r²SCAN+SOC run on silver tetrafluoroborate (AgBF4) [Pnma, #62], conduction-band electrons finished: Seebeck coefficient at 300 K (doping 1e+18 per cm³) = -432 μV/K, Seebeck coefficient at 300 K (doping 1e+19 per cm³) = -239 μV/K, Seebeck coefficient at 300 K (doping 1e+20 per cm³) = -83 μV/K
r²SCAN run on Sr2Ni4SnGe3 [P-4m2, #115] finished: calculated band gap = 0.00 eV
r²SCAN run on Mg2Au2Al [P4/mbm, #127] finished: permittivity at 633 nm (ε1) = -23, permittivity at 633 nm (ε2) = 11
HSE06+SOC run on BaLaCuTeSe2 [Cmcm, #63], hole transport finished: Seebeck coefficient at 900 K (doping 1e+18 per cm³) = 629 μV/K, Seebeck coefficient at 900 K (doping 1e+19 per cm³) = 432 μV/K, Seebeck coefficient at 900 K (doping 1e+20 per cm³) = 244 μV/K, Seebeck coefficient at 900 K (doping 1e+21 per cm³) = 95 μV/K
r²SCAN0 run on PtAl7F24 [C2/m, #12] finished: calculated band gap = 4.33 eV
r²SCAN run on BaTi4(PO4)6 [R-3] finished: hole mass (in the ab plane) = 18 m_e, hole mass (along c) = 13 m_e
r²SCAN+rVV10 run on R-3c LaAlO3(11-20) on F-43m BN(110) finished: work of separation = 1.56 J/m², shortest distance across = 1.53 Å, interface dipole = -2.04 eV
r²SCAN+SOC run on tetragonal CsAgCl2, hole transport finished: Seebeck coefficient at 600 K (doping 1e+18 per cm³) = 746 μV/K, Seebeck coefficient at 600 K (doping 1e+19 per cm³) = 548 μV/K, Seebeck coefficient at 600 K (doping 1e+20 per cm³) = 349 μV/K, Seebeck coefficient at 600 K (doping 1e+21 per cm³) = 151 μV/K
r²SCAN with HSE06 band edges run on Sr2CaBN3 [P4/mmm, #123], lithium-on-strontium substitution (Li_Sr), at the chemical potential limit most favorable to the defect (remark: further charges may be stable) finished: formation energy with Fermi level in mid gap = 0.98 eV
WC run on Hf5RuZn4 [P4/mmm, #123], zirconium-on-hafnium substitution (Zr_Hf) (site 1 of 3), sublattice concentration 1/20 (remark: doubtful: it includes the strain energy of another functional's geometry) finished: substitution energy = -0.11 eV
r²SCAN+rVV10 run on Cs3NdSm2Te6 [C2/m, #12] finished: nearest neighbours (Sm–Te) = 3.16 Å, nearest neighbours (Nd–Te) = 3.19 Å, nearest neighbours (Cs–Te) = 3.77 Å
r²SCAN run on Sr2Co2I [P63/mmc, #194] (remark: the magnetic order is undecided) finished: largest atomic moment = 1.73 μB, magnetisation = 0.00 T, size of the spin polarisation at Fermi level = 0.00 %, lead of parallel spins over the best other order = -0.8 meV per magnetic atom
LDA run on Co3NiCu2 [P4mm], -0.5% biaxial strain in the (001) plane finished: density of states within about 0.2 eV of the Fermi level = 1.013 states/eV per atom, spin polarisation near the Fermi level = -61.96 %, largest spin moment on one atom = 1.534 μB
r²SCAN+SOC run on strontium molybdate (SrMoO4) [P21/c, #14] finished: valence spin splitting = 0.00 meV, valence spin splitting coefficient α = 0.00 eV Å, conduction spin splitting = 0.00 meV, conduction spin splitting coefficient α = 0.00 eV Å
r²SCAN+rVV10 run on NiZnAsBr [P-3m1, #164] finished: density = 6.31 g/cm³, energy above competing phases = 72 meV/atom, cohesive energy = 3.27 eV/atom, states at Fermi level = 0.29 per eV per atom
PET-MAD-S 1.6 (machine-learned potential) run on FeB-type HfSi [Pnma] finished: lowest optical phonon at the zone centre (negative if imaginary) = 107.2 cm⁻¹
PBEsol run on (101) Nb3Si2 surface [P4/mbm, #127], t_film = 6.2 Å finished: calculated band gap = 0.00 eV
r²SCAN+rVV10 run on CdIn2GeAs4 [I-42m, #121] finished: mean phonon frequency = 153 cm-1, Debye temperature of the mean phonon frequency = 294 K, widest phonon gap = 16 cm-1, zero point energy = 28.5 meV/atom, isochoric specific heat at 298 K = 0.264 J/(g K)
r²SCAN+rVV10 run on non-crystalline Al–Mg–O–N (30.4 at.% Al, 14.3 at.% Mg, 45.9 at.% O and 9.4 at.% N) (remark: a learned potential made the glass) finished: harmonic heat capacity (500 K) = 1.03 J/(g K), harmonic heat capacity (600 K) = 1.09 J/(g K)
r²SCAN run on PtCu6Ga2 [C2/c, #15] finished: mean Bader charge (Pt) = -1.01 e, mean Bader charge (Cu) = 0.01 e, mean Bader charge (Ga) = 0.47 e
r²SCAN+rVV10 run on (NH4)2PdBr6 [Fm-3m] finished: mean electron effective mass = 0.42 electron masses
r²SCAN with HSE06 band edges run on half-Heusler ZrCoBi, carbon-on-bismuth substitution (C_Bi) finished: zero phonon line (electron capture at charge 0) = 0.70 eV, relaxation energy (electron capture at charge 0) = 0.23 eV, mean phonon energy (electron capture at charge 0) = 23 meV, classical barrier to nonradiative capture (electron capture at charge 0) = 0.23 eV, emission peak if radiative (electron capture at charge 0) = 0.47 eV, emission width at 300 K (electron capture at charge 0) = 0.27 eV
r²SCAN run on BaZnTe2O7 [Ama2, #40] finished: electronic permittivity = 3.98, ionic permittivity = 10.5, refractive index = 1.99, birefringence = 0.222, reflectance below the gap = 0.110, electronic polarisability = 18.6 Å³ per formula unit
r²SCAN run on La2Rh3IrGa4 [P-4m2] finished: permittivity at 633 nm (ε1) = 0.21, permittivity at 633 nm (ε2) = 19
r²SCAN run on Sr2Co2P2N [C2/m] finished: log moment slope with log volume = 2.39, hydrostatic bulk modulus = 74.6 GPa
HSE06 run on TiCrMnAl [F-43m, #216] finished: calculated band gap = 0.00 eV
r²SCAN run on (100) Rb2ZnH4 surface [Pnma, #62], outermost layer Rb, subsurface H finished: outer atoms move out from slab middle (Rb) = -0.18 Å
PBE+U run on inverse spinel cobalt ferrite [Imma, #74] (remark: in the model cell's axes, which needn't be the real crystal's) finished: elastic constant C11 = 273 GPa, elastic constant C12 = 107 GPa, elastic constant C13 = 134 GPa, elastic constant C33 = 235 GPa, elastic constant C44 = 72.0 GPa, elastic constant C66 = 49.5 GPa
derived from HSE06, and from the study of doping limits (r²SCAN+rVV10, against HSE06's band edges) run on BaCaTe4 [P4/nbm] finished: span between the two doping limits = 1.51 eV
r²SCAN run on La2MgGa6 [P-3m1] finished: absorption of a small sphere in water (400 to 700 nm) = 11 μm²/μm³, absorption of a small sphere in water (700 to 1350 nm) = 3.2 μm²/μm³
r²SCAN run on Li2In2GeS6 [Cc, #9] finished: r2SCAN gap without the coupling = 2.48 eV [lab value: band gap 3.45 eV (powder)]
r²SCAN+rVV10 run on amorphous Si72Ca17Y11 oxynitride with 20% N (remark: a learned potential made the glass; this method failed its lab check; its conductivities tend to be low) finished: Allen-Feldman thermal conductivity (600 K) = 1.02 W/(m K)